First-principles data

According to r2SCAN meta-GGA, Zr2Se (P4/nmm) has a single-crystal elastic constant C11 of 160 GPa, a single-crystal elastic constant C12 of 78.1 GPa, a single-crystal elastic constant C13 of 67.6 GPa, a single-crystal elastic constant C33 of 101 GPa, a single-crystal elastic constant C44 of 44.6 GPa and a single-crystal elastic constant C66 of 93.5 GPa.

According to r2SCAN meta-GGA, Ca5In2 (R-3m) has an unscreened plasma frequency of 0.78 eV, an rms Fermi velocity ⟨v_F²⟩^(1/2) of 2.55 ×10⁵ m/s, a ρ0λ product of 249 ×10⁻¹⁶ Ω m², a minimum unscreened plasma frequency of 0.73 eV, an ωp,max of 0.81 eV and a ρ0λ along the best axis of 226 ×10⁻¹⁶ Ω m².

At the r2SCAN + spin-orbit coupling level, conduction electrons in As3 Br1 O6 Pb2 (No. 11) shows a thermopower at 600 K for a doping level of 1e+18 cm⁻³ of -678 uV/K, a thermopower at 600 K for a doping level of 1e+19 cm⁻³ of -480 uV/K, a thermopower at 600 K for a doping level of 1e+20 cm⁻³ of -285 uV/K and a thermopower at 600 K for a doping level of 1e+21 cm⁻³ of -108 uV/K.

According to r2SCAN meta-GGA, SmTiGe (I4/mmm) has an average net Bader charge per Sm atom of 1.30 e, an average net Bader charge per Ti atom of 0.75 e and an average net Bader charge per Ge atom of -2.05 e.

According to r2SCAN meta-GGA, the (01-12) surface of Sc4Rh2Pd (R-3m) (ending in half a plane of Pd over 2 Sc) has an E_surf of 1.41 J m⁻².

At the HISS level, the (110) surface plane of intermetallic Rh3Co7 (No. 38) (3.9 Å film) shows a work function of 4.36 eV.

At the r2SCAN+U level, layered LiCrO2 shows a maximum on-site magnetic moment of 2.41 μB, a magnetisation μ0M of 0.00 T and an E(lowest non-FM order) − E(FM) of -45 meV per magnetic atom. Measurements on LiCrO2 (R-3m) find an ordered moment of 2.68 μB (for Cr, give or take 0.13).

According to r2SCAN with HSE06 band edges, interstitial H in α-SrSiO3 (C2/c) (in the growth that favours it most) has an E_form (EF at midgap) of 1.14 eV.

At the r2SCAN meta-GGA level, Cs4AgAuF (cesium silver gold fluoride) (No. 11) shows an EFG tensor eigenvalue Vzz for Ag of 1.73 ×10²¹ V/m², an Ag-site field-gradient asymmetry parameter of 0.32, an EFG tensor eigenvalue Vzz for F of 0.23 ×10²¹ V/m² and a F-site field-gradient asymmetry parameter of 0.33.

According to r2SCAN meta-GGA, MnFeAlS4 (P4122) has a Curie point of 497 K, a T_MFA of 738 K, a Curie–Weiss temperature of -998 K and a width of the magnon spectrum of 96 meV.

At the r2SCAN meta-GGA level, Pd1 S1 Sb1 (No. 29) shows a minimum Sb–S interatomic distance of 2.48 angstrom and a minimum Pd–S interatomic distance of 2.51 angstrom.

At the r2SCAN+rVV10 level, a LaH2(110) [Fm-3m]/LaSeF(10-10) [P63/mmc] stack shows a shortest film–substrate distance of 2.35 angstrom and an interface dipole barrier of -1.02 eV.

At the r2SCAN+rVV10 level, RbNaCd2Cl6 (C2/c) shows an absolute value of eQV_zz/h at the sodium nucleus of 1.91 MHz, a highest Na NQR frequency of 0.959 MHz, an EFG tensor eigenvalue Vzz for Cd of -6.59 ×10²¹ V/m² and a Cd-site field-gradient asymmetry parameter of 0.86.

At the r2SCAN+rVV10 level, Ag3 Br1 Se3 Te1 (No. 160) shows a conduction-band density-of-states effective mass of 0.23 m_0, an electron effective density of states (Nc) at room temperature of 2.7e+18 cm⁻³, an energy separation to the next conduction band of 0.29 eV, a hole effective mass mp* of 0.90 m_0, a valence band DOS mass of 0.85 m_0 and an effective density of states in the valence band at room temperature of 2e+19 cm⁻³.

According to r2SCAN meta-GGA, intermetallic Mn5Ru (No. 65) has an EFG tensor eigenvalue Vzz for Ru of -0.70 ×10²¹ V/m², a Ru-site field-gradient asymmetry parameter of 0.66, an absolute value of eQV_zz/h at the ruthenium nucleus of 7.77 MHz and a highest Ru NQR frequency of 2.18 MHz.

At the r2SCAN meta-GGA level, intermetallic FeCoAl2 (No. 123) shows a single-crystal elastic constant C11 of 300 GPa, a single-crystal elastic constant C12 of 22.1 GPa, a single-crystal elastic constant C13 of 73.3 GPa, a single-crystal elastic constant C33 of 205 GPa, a single-crystal elastic constant C44 of 140 GPa and a single-crystal elastic constant C66 of 71.0 GPa.

At the r2SCAN meta-GGA level, the (100) surface plane of KN5 (potassium nitride) (No. 63) shows an E_surf of 0.08 J m⁻².

At the r2SCAN meta-GGA level, Sr2BiCu3O6 (strontium bismuth copper oxide) (No. 123) shows an electron effective mass in the ab plane of 0.70 m_0 and an effective electron mass in the c direction of 9.9 m_0.

According to r2SCAN+rVV10, Na3SmSc2Te6 (sodium samarium scandium telluride) (No. 12) has an electron mass parallel to the b-axis of 0.51 m_0, an electron effective mass at 3° from the a axis of 0.52 m_0 and an electron effective mass at 3° from c* of 0.89 m_0.

At the r2SCAN+U level, Tl3CuCd2F9 (thallium copper cadmium fluoride) (No. 12) shows a Tl 6s PDOS per atom integrated over occupied states of 1.9, a VBM-referenced center of mass of the occupied Tl 6s partial DOS of -2.34 eV, a Tl 6p PDOS per atom integrated over occupied states of 0.5, a VBM-referenced center of mass of the occupied Tl 6p partial DOS of -3.15 eV, a Cu 3d PDOS per atom integrated over occupied states of 9.1 and a VBM-referenced center of mass of the occupied Cu 3d partial DOS of -3.18 eV.

According to r2SCAN+U+rVV10, KMn2InBr6 (potassium manganese indium bromide) (No. 15) has an average net Bader charge per K atom of 0.85 e, an average net Bader charge per Mn atom of 1.32 e, an average net Bader charge per In atom of 0.74 e and an average net Bader charge per Br atom of -0.71 e.

At the HSE06 hybrid DFT level, ZnInGeAs3 (Cm) (-3% biaxial strain in the (001) plane) (remark: doubtful) shows a calculated E_gap of 0.40 eV.

According to r2SCAN with HSE06 band edges, α-FeSi2 on β-Ga2O3(001) (remark: this method failed its lab check) has an n-type barrier height of 0.00 eV and a p-type barrier height of 4.19 eV.

At the r2SCAN meta-GGA level, intermetallic LaCuAgSn2 (No. 119) shows an imaginary part of the dielectric constant due to interband transitions at 3 eV of 13 and an imaginary part of the dielectric constant due to interband transitions at 5 eV of 8.2.